Calculated properties

With r²SCAN + SOC, we obtain for Fe2NiAl (P4/mmm, #123) a Ni orbital magnetic moment (spin quantization axis along c) of 0.018 μB and a nickel orbital moment m_orb for S ∥ a of 0.029 μB.

With r²SCAN+rVV10 with HSE06 band edges, we obtain for HfNBr on GaGeTe a conduction-band edge of HfNBr above that of GaGeTe of -0.355 eV.

Calculations on La2CuZnO6 (R-3, #148) with r2SCAN meta-GGA yield a spectral width of the hyperbolic regime of 0.00 eV and an average imaginary part of the interband relative permittivity (800–2500 nm) of 8.5.

With AM05, we obtain for Cs2ZnGe3Te8 (P2_12_12_1, #19) a calculated E_g of 0.5 eV. As measured, it has a band gap of 1.07 eV (orthorhombic).

With r²SCAN+rVV10 with HSE06 band edges, we obtain for the SnF3 (110)/MnO2 (110) heterojunction a valence-band edge of SnF3 above that of MnO2 of -1.84 eV and a conduction-band edge of SnF3 above that of MnO2 of 0.358 eV.

Calculations on Ru6CoNi3 (P4mm, #99) with GGA-PBEsol yield an a of 2.598 angstrom, a lattice constant c of 18.08 angstrom, a theoretical density of 11.45 g cm⁻³, an average nearest-neighbour interatomic distance of 2.559 angstrom, a minimum distance from Ni to its nearest neighbors of 2.555 angstrom and a distance from Ni to its farthest first-shell neighbor of 2.598 angstrom.

With r2SCAN meta-GGA, we obtain for Sr2BiMnS5 (Cmc2_1, #36) (absolute temperature 300 K) a median phonon mean free path for heat conduction of 10 nm, a median group velocity of heat-carrying phonons of 1.9 km s⁻¹ and a median phonon lifetime (heat-carrying modes) of 5.1 ps.

Calculations on Sc2Co2Al (Cmmm, #65) with r2SCAN meta-GGA yield a Sc local moment of -0.19 μB and a Co local moment of 1.30 μB.

With r2SCAN meta-GGA, we obtain for the (010) surface plane of monophosphate tungsten bronze W4O10(PO4) (WO5 (out of W3O9) termination above W2O10P2 and, on the other side, W2O4 (out of W3O9) termination above W3O9 and W2O10P2) a mean specific surface energy of 1.87 J/m^2 and an azimuthally averaged mean surface stress (tensile > 0) of -1.4 N/m.

Calculations on NaI (110) covered by SrCN2 (01-12) with r²SCAN+rVV10 yield a W_sep of 0.449 J/m^2, a smallest cross-interface atomic separation of 2.47 angstrom and an interfacial dipole of -0.772 eV.

Calculations on NaFeF6 (P42nm) with r²SCAN+U shifted to the HSE06 gap yield a refractive index extrapolated to infinite wavelength of 1.67, an electronic part of the relative permittivity (ε_el) of 2.80, an optical constant n at 589 nm of 1.73, a Δn(λ → ∞) of 0.012, a refractive-index anisotropy at 589 nm of 0.013 and an Abbe's number of 15.

Calculations on WO3 (001) covered by NdZn (100) with r²SCAN+rVV10 (remark: this method failed a lab check: work of separation) yield a W_sep of 3.81 J/m^2.

Calculations on BaLaZn2Ge2 (P-3m1, #164) with LAK yield a ΔE_f of -0.6 eV/atom.

With r²SCAN+rVV10, we obtain for In2Sn2S5 (C2/m, #12) an elastic stiffness constant C44 of 20.4 GPa, an elastic stiffness constant C55 of 21.7 GPa, an elastic stiffness constant C66 of 20.9 GPa, an elastic stiffness constant C15 of -5.3 GPa, an elastic stiffness constant C25 of -1.8 GPa and an elastic stiffness constant C35 of -4.3 GPa.

With r2SCAN meta-GGA, we obtain for B2 HfCo an average volume per atom of 16 A^3/atom. Experiment gives it a volume of 15.84 Å³/atom (diffraction).

Calculations on Dy 3d in Dy3Ni13B2 (P6/mmm, #191) (reference: dysprosium, in space group 194) with r2SCAN meta-GGA yield a binding energy shift ΔE_B of -0.04 eV, an initial-state contribution to the binding energy shift of -0.68 eV and a final-state contribution to the core-level shift of 0.64 eV.